Computed values

We ran r²SCAN on TiTaN3 (#62) and found that its density is 9.50 g/cm³, its energy above competing phases is 141 meV/atom, its cohesive energy is 6.74 eV/atom and its states at Fermi level is 0.05 per eV per atom. We ran r²SCAN on Ni2Ir (#12) (remark: metallic, and in good metals electrons carry most of the heat) and found that its bulk over shear modulus is 2.38, its longitudinal sound speed is 5.18 km/s, its transverse sound speed is 2.69 km/s, its mean sound speed is 3.01 km/s, its Debye temperature is 391 K and its minimum lattice thermal conductivity is 1.1 W/(m K). We ran r²SCAN on the Ge 3d core level of SnGeTe2 (Pm) (reference: germanium, in space group 227) and found that its binding energy from the valence band top is 30.16 eV, its binding energy shift is 0.80 eV, its initial state part of the shift is 0.85 eV and its screening part of the shift is -0.05 eV. We ran r2SCAN with spin–orbit coupling on Ca4Hf4O11 (#6) and found that its valence spin splitting is 0.00 meV, its valence spin splitting coefficient α is 0.12 eV Å, its conduction spin splitting is 0.00 meV and its conduction spin splitting coefficient α is 0.06 eV Å. When LaY2Sb (#63) is calculated with r2SCAN+rVV10, the states at the Fermi level is 0.67 per eV per atom. When La4SbAs2Se (P2/m) is calculated with r2SCAN+rVV10, the electrons per atom (filled shells, La 5d) is 2.0, the electrons per atom (filled shells, La 4f) is 0.2, the band centre from the Fermi level (filled shells, La 4f) is -2.09 eV, the electrons per atom (filled shells, Sb 5s) is 1.5, the band centre from the Fermi level (filled shells, Sb 5s) is -9.02 eV and the electrons per atom (filled shells, Sb 5p) is 3.7. When a native Mg interstitial (Mg_{i}) in ordered MgTe0.5Se0.5 (#122) (at the defect's most favorable μ limit) is calculated with r2SCAN+rVV10 with HSE06 band edges, the formation energy with Fermi level in mid gap is 0.58 eV. We ran r²SCAN on YCuS2 (#19) and found that its thermal expansion at 300 K (a) is -3.3 ppm/K, its thermal expansion at 300 K (b) is 29.0 ppm/K and its thermal expansion at 300 K (c) is 19.5 ppm/K. When Mg2SiO4 (#227) is calculated with MACE-MPA-0+D3(BJ) (machine-learned potential), the volume is 9.5 Å³ per atom. Experimentally, Mg2SiO4 (Fd-3m) has a volume of 9.36 Å³/atom (diffraction). We ran HSE06 with spin–orbit coupling on holes in TaMnFeGe (F-43m) and found that its Seebeck coefficient at 600 K (doping 1e+18 per cm³) is 593 μV/K, its Seebeck coefficient at 600 K (doping 1e+19 per cm³) is 399 μV/K, its Seebeck coefficient at 600 K (doping 1e+20 per cm³) is 232 μV/K and its Seebeck coefficient at 600 K (doping 1e+21 per cm³) is 102 μV/K. When a substitutional C impurity at the N site (C_{N}) in Ca4TiN4 (#2) (2i, frac. coords. 0.12 0.17 0.57, growth conditions minimizing the defect's E_form) is calculated with r2SCAN with HSE06 band edges, the formation energy with Fermi level at valence band top (charge +1) is 0.98 eV, the formation energy with Fermi level at valence band top (charge 0) is 1.63 eV and the formation energy with Fermi level at valence band top (charge -1) is 2.99 eV. When an interstitial H atom (H_{i}) in melt-quenched amorphous Al2HfO5 (arithmetic mean over sites, Fermi level at EV, with respect to molecular H2) is calculated with r²SCAN (remark: the same calculation in HSE06 failed its lab check; a learned potential made the glass), the formation energy (charge +1) is -2.27 eV, the formation energy (charge 0) is 2.04 eV and the formation energy (charge -1) is 3.86 eV. We ran r²SCAN on Sc2Ti3N6 (C2/m) and found that its formation energy is -1.83 eV per atom. When RhSi4P4 (#1) is calculated with r²SCAN, the states at the Fermi level is 0.39 per eV per atom. We ran r²SCAN on Sc3Ir (#63) and found that its states at the Fermi level is 0.96 per eV per atom. We ran r²SCAN on the (110) surface plane of TaGa2 (#63) (top layer Ga, then Ga and Ta) and found that its outer atoms move out from slab middle (Ga) is -0.11 Å.